Calculations on orthorhombic ordered ScHf0.5Zr0.5 (space group Pmm2) with r2SCAN yield a real part of the dielectric function at 633 nm of -5.8 and an imaginary part of the dielectric function at 633 nm of 15.
With r2SCAN+rVV10, we obtain for monoclinic Sb3Te2S2 (space group C2/m) a reflectance at a wavelength of 450 nm of 61 %, a reflectance at a wavelength of 550 nm of 54 %, a reflectance at a wavelength of 633 nm of 59 % and a reflectance at a wavelength of 650 nm of 59 %.
With r2SCAN+U, we obtain for Rb2Mn(SeO4)2·6H2O (space group P21/c) an absolute difference between majority- and minority-spin VBM energies of 1.85 eV and an E_CBM(opposite spin) − E_CBM of 0.06 eV.
Calculations on MgCu2-type SrAl2 (space group Fd-3m) with r2SCAN yield a Fermi-surface rms of the electron group velocity of 0.76 ×10⁶ m/s, an ω_log of 20 meV, a ħω̄_2 of 22 meV, an EPC constant λ × second moment of the phonon energy ⟨ω²⟩ of 220 meV², a phonon energy at 50% of the integrated e-ph coupling strength λ of 24 meV and a ħω_max of 36 meV.
With r2SCAN, we obtain for tetragonal Sc5Ge2Bi (space group I4/mcm) a Js of 0.13 T and an electron spin polarisation at εF of 70 %.
Calculations on cubic tantalum(III) nitride (space group Pm-3m) (using the WN cell parameters) with optPBE-vdW yield an electronic DOS in a window of about ±0.2 eV centered on the Fermi energy of 0.705 states/eV per atom.
Calculations on the (10-11) surface plane of rhombohedral Pt4Cu (space group R-3m) (9.4 Å thin film) with r2SCAN yield a surface energy γ of 1.99 J m⁻².
Calculations on an Al_Si center in hexagonal K2ZrSi3O9 (space group P6_3/m) (at the defect's most favorable μ limit) with r2SCAN with HSE06 band edges (remark: further charges may be stable) yield a ΔEf(q = 0) with the Fermi energy at the VBM of 1.80 eV and a ΔEf(q = -1) with the Fermi energy at the VBM of 3.69 eV.
With r2SCAN, we obtain for cubic zirconium tungstate (space group P2_13) (remark: signs depend on the cell's orientation) a piezoelectric coefficient e14 of 0.17 C m⁻².
Calculations on trigonal Cs3RbAu6S5 (space group P31m) with r2SCAN + spin-orbit coupling yield a r²SCAN bandgap including SOC of 2.41 eV.
With r2SCAN+rVV10, we obtain for V2Te9 (space group C2/c) a square root of the per-axis mean-square displacement (MSD) of V at 0 K of 0.044 Å and a square root of the per-axis mean-square displacement (MSD) of Te at 0 K of 0.044 Å.
Calculations on tetragonal V8N (space group P4_2/mnm) (for T = 600 K) with r2SCAN yield a median heat-carrier speed in the most thermally conductive direction of 2.1 km s⁻¹ and a median phonon lifetime (heat-carrying modes, κ_max direction) of 8.9 ps.
Calculations on tetragonal Nb5Ge3 (space group I4/mcm) with PBEsol yield a magnetic moment of 0.00 Bohr magnetons per atom.
Calculations on p-type conduction in orthorhombic AuTe2I (space group Pmma) with HSE06 + spin-orbit coupling yield a thermoelectric power at 300 K and a carrier density of 1e+18 cm⁻³ of 6 μV K⁻¹, a thermoelectric power at 300 K and a carrier density of 1e+19 cm⁻³ of 8 μV K⁻¹, a thermoelectric power at 300 K and a carrier density of 1e+20 cm⁻³ of 26 μV K⁻¹ and a thermoelectric power at 300 K and a carrier density of 1e+21 cm⁻³ of 16 μV K⁻¹.
With r2SCAN, we obtain for Ta6Ir2Pt5Sn7 (space group P1) a ρ of 12.97 g/cc, a signed distance to the hull of all other phases (positive above) of 13 meV atom⁻¹ and a cohesion energy of 6.19 eV per atom.
Calculations on CaLa2Bi2 (space group P4/mbm) with r2SCAN+rVV10 yield a wavelength at the reflectance minimum of 700 nm and a reflectance at the dip minimum of 38 %.
Calculations on orthorhombic ScHf7 (space group Immm) with r2SCAN yield an electric field gradient Vzz at Sc of 0.46 ×10²¹ V/m², an EFG asymmetry parameter η at the Sc site of 0.78, a magnitude of the Sc quadrupole coupling constant of 2.46 MHz and a highest ν_NQR(Sc) of 0.493 MHz.
With r2SCAN, we obtain for boron replacing silicon at the interface between NiSi(001) and Si(001) (1.12×10¹⁴/cm²) (remark: another sort of site lies lower; an idealized interface; this method failed its lab check) a change in electron barrier height upon doping of 0.01 eV.
With rMS-RPBEl, we obtain for rhombohedral Mo2WB6 (space group R-3m) an electronic DOS in a window of about ±0.2 eV centered on the Fermi energy of 0.356 states/eV per atom.
With r2SCAN, we obtain for orthorhombic VRu2Ir (space group Amm2) an average atomic basin volume of vanadium from Bader analysis of 8.8 Å^3, an average atomic basin volume of ruthenium from Bader analysis of 14.5 Å^3 and an average atomic basin volume of iridium from Bader analysis of 16.5 Å^3.
With LAK, we obtain for trigonal ZrSi2Ge3 (space group P3m1) a V/N of 24.8 Å³/atom.
With r2SCAN, we obtain for rhombohedral Na4ZnNp3N8 (space group R-3m) a Js of 0.053 T.
Calculations on monoclinic Ti2Ir2BiAs (space group Pm) with r2SCAN yield a hull distance of 69 meV atom⁻¹, a cohesion energy of 5.53 eV per atom, a ρ of 11.23 g/cc and an E_form (SOC) of -0.697 eV per atom.
Calculations on rhombohedral NaMn3I8 (space group R-3m) with HSE06 yield a calculated energy band gap of 0.00 eV.
Calculations on Y2MnZrS6 (space group R3) with HSE06 yield a calculated energy band gap of 2.60 eV.
With r2SCAN, we obtain for the (110) surface plane of orthorhombic V2NiRh3 (space group Cmmm) (top layer a half-occupied layer of Ni, then Rh) a WF of 4.50 eV.
With r2SCAN, we obtain for rhombohedral Ti2Ni3Zn2 (space group R-3m) an imaginary part of the dielectric constant due to interband transitions at 0.5 eV of 50, an imaginary part of the dielectric constant due to interband transitions at 0.75 eV of 47, an imaginary part of the dielectric constant due to interband transitions at 1 eV of 39, an imaginary part of the dielectric constant due to interband transitions at 1.25 eV of 31, an imaginary part of the dielectric constant due to interband transitions at 1.5 eV of 23 and an imaginary part of the dielectric constant due to interband transitions at 2 eV of 18.
As measured, unstrained MoN (P63mc) has a band gap of 0 eV (a metal, no gap). With MS0, we obtain for WC-type MoN (space group P-6m2) (+1.2% shear strain between [11-20] and [0001]) a calculated energy band gap of 0.00 eV.
With strained cells' stresses (r2SCAN+rVV10), we obtain for stannite CZGeS (space group I-42m) a longitudinal elastic constant cl (input to AMSET) of 135 GPa.
Calculations on GdAg2CrO4 (space group P-3m1) with HSE06 yield a calculated energy band gap of 3.06 eV.
Calculations on Ba6O5F (space group C2/m) with r2SCAN yield a ⟨ωph⟩ of 159 1/cm, a Debye temperature from the mean phonon frequency of 305 K, a maximum phonon gap of 11 1/cm, a zero-point energy of 29.6 meV atom⁻¹ and a specific heat cv at 298 K of 0.306 J/(g K).
Calculations on orthorhombic NbPdAl (space group Cmcm) with r2SCAN yield an electric field gradient Vzz at Nb of 5.06 ×10²¹ V/m², an EFG asymmetry parameter η at the Nb site of 0.25, a magnitude of the Nb quadrupole coupling constant of 39.2 MHz, a highest ν_NQR(Nb) of 6.49 MHz, an electric field gradient Vzz at Pd of 6.41 ×10²¹ V/m² and an EFG asymmetry parameter η at the Pd site of 0.77.